Simulation summary

tialite (TiAl$_{2}$O$_{5}$); harmonic phonons in HSE06 (as a correction to r2SCAN's); HSE06 vibrational entropy S$_{vib}$ at 298 K 104.0 J/(mol K); C$_{V}$ (298 K, harmonic, HSE06) 133.6 J/(mol K); first phononic band gap edge ratio ω$_{top}$/ω$_{bottom}$ from HSE06 (1 when there is no gap) 1; HSE06 highest zone-center phonon frequency without the non-analytical correction 907 1/cm; frequency of the most unstable phonon mode in HSE06 (negative, or 0 if all modes are stable) 0 1/cm; lowest HSE06 optical phonon frequency at Γ (negative if imaginary) 162 1/cm [measured: standard entropy = 109.62 J/(mol K) (298 K), heat capacity = 136.4 J/(mol K) (298 K)]
TiGeO$_{4}$ (Cmmm); harmonic phonons in HSE06 (as a correction to r2SCAN's); HSE06 vibrational entropy S$_{vib}$ at 298 K 87.6 J/(mol K); C$_{V}$ (298 K, harmonic, HSE06) 105.6 J/(mol K); first phononic band gap edge ratio ω$_{top}$/ω$_{bottom}$ from HSE06 (1 when there is no gap) 1; HSE06 highest zone-center phonon frequency without the non-analytical correction 841 1/cm; frequency of the most unstable phonon mode in HSE06 (negative, or 0 if all modes are stable) 0 1/cm; lowest HSE06 optical phonon frequency at Γ (negative if imaginary) 123 1/cm
CuV2O6 (P-1); harmonic phonons in HSE06 (with PBEsol+U's Born charges); HSE06 vibrational entropy S$_{vib}$ at 298 K 168.3 J/(mol K); C$_{V}$ (298 K, harmonic, HSE06) 160.2 J/(mol K); first phononic band gap edge ratio ω$_{top}$/ω$_{bottom}$ from HSE06 (1 when there is no gap) 1.04; HSE06 highest zone-center phonon frequency without the non-analytical correction 1041 1/cm; frequency of the most unstable phonon mode in HSE06 (negative, or 0 if all modes are stable) 0 1/cm; lowest HSE06 optical phonon frequency at Γ (negative if imaginary) 95 1/cm [measured: heat capacity = 175.1 J/(mol K) (powder, 320 K, DSC)]
monoclinic WNiO$_{4}$; harmonic phonons in HSE06 (as a correction to r2SCAN's, with PBEsol+U's Born charges); HSE06 vibrational entropy S$_{vib}$ at 298 K 106.8 J/(mol K); C$_{V}$ (298 K, harmonic, HSE06) 109.2 J/(mol K); first phononic band gap edge ratio ω$_{top}$/ω$_{bottom}$ from HSE06 (1 when there is no gap) 1; HSE06 highest zone-center phonon frequency without the non-analytical correction 915 1/cm; frequency of the most unstable phonon mode in HSE06 (negative, or 0 if all modes are stable) 0 1/cm; lowest HSE06 optical phonon frequency at Γ (negative if imaginary) 96 1/cm [measured: standard entropy = 118 J/(mol K) (monoclinic, 298 K), heat capacity = 29.1 cal/(mol K), highest zone-centre phonon = 890 cm⁻¹ (wolframite, monoclinic P2/c, powder, Raman spectroscopy)]
NbBiO$_{4}$ (Pnna); harmonic phonons in HSE06 (as a correction to r2SCAN's); HSE06 vibrational entropy S$_{vib}$ at 298 K 135.0 J/(mol K); C$_{V}$ (298 K, harmonic, HSE06) 117.0 J/(mol K); first phononic band gap edge ratio ω$_{top}$/ω$_{bottom}$ from HSE06 (1 when there is no gap) 1; HSE06 highest zone-center phonon frequency without the non-analytical correction 908 1/cm; frequency of the most unstable phonon mode in HSE06 (negative, or 0 if all modes are stable) 0 1/cm; lowest HSE06 optical phonon frequency at Γ (negative if imaginary) 32 1/cm [measured: highest zone-centre phonon = 894 cm⁻¹ (powder, Raman scattering at room temperature); NbBiO4 (phase not stated): standard entropy = 147.9 J/(mol K) (298.15 K, low-temperature heat capacity), heat capacity = 121.3 J/(mol K) (298.15 K)]
MoLu$_{2}$O$_{6}$ (C2/c); harmonic phonons in HSE06 (as a correction to r2SCAN's); HSE06 vibrational entropy S$_{vib}$ at 298 K 189.9 J/(mol K); C$_{V}$ (298 K, harmonic, HSE06) 171.0 J/(mol K); first phononic band gap edge ratio ω$_{top}$/ω$_{bottom}$ from HSE06 (1 when there is no gap) 1.11; HSE06 highest zone-center phonon frequency without the non-analytical correction 908 1/cm; frequency of the most unstable phonon mode in HSE06 (negative, or 0 if all modes are stable) 0 1/cm; lowest HSE06 optical phonon frequency at Γ (negative if imaginary) 68 1/cm
HfB2O5 (P4/nbm); harmonic phonons in HSE06 (as a correction to r2SCAN's); HSE06 vibrational entropy S$_{vib}$ at 298 K 105.6 J/(mol K); C$_{V}$ (298 K, harmonic, HSE06) 117.6 J/(mol K); first phononic band gap edge ratio ω$_{top}$/ω$_{bottom}$ from HSE06 (1 when there is no gap) 1.03; HSE06 highest zone-center phonon frequency without the non-analytical correction 1487 1/cm; frequency of the most unstable phonon mode in HSE06 (negative, or 0 if all modes are stable) 0 1/cm; lowest HSE06 optical phonon frequency at Γ (negative if imaginary) 126 1/cm
InAlB$_{2}$O$_{6}$ (R$\bar{3}$); harmonic phonons in HSE06 (as a correction to r2SCAN's); HSE06 vibrational entropy S$_{vib}$ at 298 K 121 J/(mol K); C$_{V}$ (298 K, harmonic, HSE06) 148 J/(mol K); first phononic band gap edge ratio ω$_{top}$/ω$_{bottom}$ from HSE06 (1 when there is no gap) 1.14; HSE06 highest zone-center phonon frequency without the non-analytical correction 1277 1/cm; frequency of the most unstable phonon mode in HSE06 (negative, or 0 if all modes are stable) 0 1/cm; lowest HSE06 optical phonon frequency at Γ (negative if imaginary) 199 1/cm
Mo2O3 (R-3c); harmonic phonons in HSE06 (with PBEsol+U's Born charges); HSE06 vibrational entropy S$_{vib}$ at 298 K 86.0 J/(mol K); C$_{V}$ (298 K, harmonic, HSE06) 92.5 J/(mol K); first phononic band gap edge ratio ω$_{top}$/ω$_{bottom}$ from HSE06 (1 when there is no gap) 1.16; HSE06 highest zone-center phonon frequency without the non-analytical correction 742 1/cm; frequency of the most unstable phonon mode in HSE06 (negative, or 0 if all modes are stable) 0 1/cm; lowest HSE06 optical phonon frequency at Γ (negative if imaginary) 147 1/cm
α-FeNaO$_{2}$ (R$\bar{3}$m); harmonic phonons in HSE06 (as a correction to r2SCAN's, with PBEsol+U's Born charges); HSE06 vibrational entropy S$_{vib}$ at 298 K 75.2 J/(mol K); C$_{V}$ (298 K, harmonic, HSE06) 80.4 J/(mol K); first phononic band gap edge ratio ω$_{top}$/ω$_{bottom}$ from HSE06 (1 when there is no gap) 1; HSE06 highest zone-center phonon frequency without the non-analytical correction 561 1/cm; frequency of the most unstable phonon mode in HSE06 (negative, or 0 if all modes are stable) 0 1/cm; lowest HSE06 optical phonon frequency at Γ (negative if imaginary) 167 1/cm [measured: standard entropy = 88 J/(mol K) (trigonal, 298 K); FeNaO2 (phase not stated): heat capacity = 84.52 J/(mol K) (298.15 K, 98.6% pure)]
CuSrBS$_{4}$ (P4$_{2}$/mnm); harmonic phonons in HSE06 (as a correction to r2SCAN's); HSE06 vibrational entropy S$_{vib}$ at 298 K 191.8 J/(mol K); C$_{V}$ (298 K, harmonic, HSE06) 144.9 J/(mol K); first phononic band gap edge ratio ω$_{top}$/ω$_{bottom}$ from HSE06 (1 when there is no gap) 1.06; HSE06 highest zone-center phonon frequency without the non-analytical correction 759 1/cm; frequency of the most unstable phonon mode in HSE06 (negative, or 0 if all modes are stable) 0 1/cm; lowest HSE06 optical phonon frequency at Γ (negative if imaginary) 46 1/cm
ZrCa$_{6}$O$_{8}$ (Fm$\bar{3}$m); harmonic phonons in HSE06 (as a correction to r2SCAN's); HSE06 vibrational entropy S$_{vib}$ at 298 K 296 J/(mol K); C$_{V}$ (298 K, harmonic, HSE06) 308 J/(mol K); first phononic band gap edge ratio ω$_{top}$/ω$_{bottom}$ from HSE06 (1 when there is no gap) 1.03; HSE06 highest zone-center phonon frequency without the non-analytical correction 619 1/cm; frequency of the most unstable phonon mode in HSE06 (negative, or 0 if all modes are stable) 0 1/cm; lowest HSE06 optical phonon frequency at Γ (negative if imaginary) 118 1/cm